r2SCAN+rVV10 predicts that Ta2PdS5 in Cmcm has a calculated band gap with SOC of 0.06 eV. r²SCAN gives Y2SiI2 in R-3m a non-SOC r2SCAN band gap of 0.27 eV. r²SCAN predicts that TeSO4 in Ima2 has a hull distance of 92 meV atom⁻¹, a cohesive energy of the solid of 3.82 eV per atom, a calculated density of 4.11 g/cc and a DFT+SOC formation energy of -1.042 eV per atom. r2SCAN+D3(BJ)-ATM gives Ac2Lu2Te3S3 in Cm an effective mass of electrons of 0.44 mₑ. r2SCAN + SOC gives NbCoGa2 in P4/mmm a Co orbital moment for magnetization along the c axis of 0.027 μ_B and a m_L(Co) with spins along the a direction of 0.027 μ_B. r2SCAN+rVV10 with HSE06 band edges gives a V_{In} center in CdInPS in R3m (remark: further charges may be stable) a ZPL position for electron capture by a center of charge +3 of 1.02 eV, a structural relaxation energy after a defect of charge +3 captures an electron of 0.62 eV, a ⟨ħω⟩ (e⁻ capture, initial q = +3) of 12 meV, a lower limit on the Huang–Rhys factor for electron capture by a center of charge +3 of 51.5 and a classical ΔE_b for nonradiative electron capture at charge +3 of 0.06 eV. HSE06 predicts that C6H6O4 in P21/m has a calculated electronic band gap of 5.74 eV. r²SCAN predicts that MgNiPdZn in F-43m has a number of 3d electrons per nickel atom in filled states of 9.1, a normalized first moment of the occupied Ni 3d projected density of states about E_F of -1.63 eV, a number of 4d electrons per palladium atom in filled states of 9.6, a normalized first moment of the occupied Pd 4d projected density of states about E_F of -3.62 eV, a number of 3d electrons per zinc atom in filled states of 10 and a normalized first moment of the occupied Zn 3d projected density of states about E_F of -7.35 eV. PBEsol gives Ag2AlInO4 in P2/m a softest optical mode frequency at q = 0 (negative if unstable) of 73.56 cm^-1. r²SCAN predicts that L12 Pd3Pt in Pm-3m has a real part of the relative permittivity at 633 nm of -20 and an ε″(633 nm) of 20. r²SCAN predicts that AgMnSe2 in P-3m1 has a Drude plasma energy ħΩ_p of 2.86 eV, a Fermi velocity v_F (rms) of 4.26 ×10⁵ m/s, a bulk resistivity × electron mean free path of 29.6 ×10⁻¹⁶ Ω m², an ω_p,min of 2.48 eV, a maximum plasma energy ħω_p of 3.49 eV and a ρλ product along the best axis of 19.6 ×10⁻¹⁶ Ω m². HSE06 gives LaY2ScP4 in Imma (-2.25% biaxial strain in the (001) plane, other dimensions held) a calculated electronic band gap of 0.00 eV. r2SCAN+U predicts that MgNi2O3 in P-3m1 (at 300 K) has a lattice thermal conductivity of 23 W/mK, an isotopically pure lattice thermal conductivity of 24 W/mK, a κ_L at 100 nm grain size of 13 W/mK, a phononic thermal diffusivity of 6.5 mm²/s, a heat capacity at constant volume (C_v) of 3.53 MJ/(m³ K) and a heat-capacity-weighted relative anharmonic linewidth (% of phonon frequency) of 1.1. r²SCAN gives AlTi3N4 in Pm-3m an average volume per atom of 9.3 Å³/atom. optB88-vdW gives Rb2TiClBr5 in I4mm (on the lattice of Rb2ZrClBr5) a calculated electronic band gap of 1.42 eV. r²SCAN predicts that La5AgSi2 in I4/mcm has a calculated density of 5.96 g/cc. r²SCAN predicts that MoNiPd in Imm2 has a ρλ figure of merit along the worst transport axis of 13.4 ×10⁻¹⁶ Ω m². r²SCAN gives CaAu10Ga2 in Fmmm a L* of 89, a redness (a*) of -3, a b* of 10 and a CIE 1976 a,b chroma of 11. r²SCAN gives Hf4GaC2Bi in P-6m2 a Fermi-level DOS projected onto Hf 5d orbitals (per eV per Hf atom) of 0.34, a Fermi-level DOS projected onto Ga 4s orbitals (per eV per Ga atom) of 0.021, a Fermi-level DOS projected onto Ga 4p orbitals (per eV per Ga atom) of 0.12, a Fermi-level DOS projected onto C 2p orbitals (per eV per C atom) of 0.040, a Fermi-level DOS projected onto Bi 6s orbitals (per eV per Bi atom) of 0.023 and a Fermi-level DOS projected onto Bi 6p orbitals (per eV per Bi atom) of 0.37. rev-vdW-DF2 gives Sc6SeTe8 in P3m1 (-1% biaxial strain in the (0001) plane) an average volume per atom of 28.5 Å³/atom. r2SCAN + SOC gives P2TeSe6 in R3 (remark: The undoped crystal's own electrons and holes change the coefficient by 10 μV/K or more up to 10¹⁸ per cm³ at 900 K, and the second set's often at heavier doping and lower temperature too. Those values hang on the gap, and on giving electrons and holes the same relaxation time. r2SCAN usually makes a gap too narrow. HSE06 gives these bands a gap of 1.58 eV) a Seebeck coefficient at zero doping and T = 600 K of 230 μV/K and a Seebeck coefficient at zero doping and T = 900 K of 252 μV/K. r2SCAN+rVV10 with HSE06 band edges predicts that the P-3m1 MgBr2(0001)/P3121 Te(10-10) interface has a band offset VBM(MgBr2) − VBM(Te) of -3.30 eV and a band offset CBM(MgBr2) − CBM(Te) of 1.75 eV. r²SCAN predicts that Mg2Pd3Bi2 in R3m has a real part of the relative permittivity at 633 nm of 7.0 and an ε″(633 nm) of 16. r2SCAN+rVV10 predicts that NbSe2 in P63mc has a Drude plasma energy ħΩ_p of 1.45 eV, a Fermi velocity v_F (rms) of 2.29 ×10⁵ m/s, a bulk resistivity × electron mean free path of 64.7 ×10⁻¹⁶ Ω m², an ω_p,min of 1.03 eV, a maximum plasma energy ħω_p of 1.62 eV and a ρλ product along the best axis of 49.7 ×10⁻¹⁶ Ω m². Experimentally, NbSe2 (P63/mmc) has a plasma energy of 1.21 eV (along c, conductivity sum rule to 8).